Calculated properties

DFT (r2SCAN) predicts that magnesium nitride (R-3m, #166) has a theoretical band gap of 0.4 eV. Experimentally, Mg3N2 (Ia-3) has a band gap of 2.8 eV. hybrid DFT (HSE06) gives the lithium uranium oxide Li5UO6 (C2/m, #12) a theoretical band gap of 0.0 eV.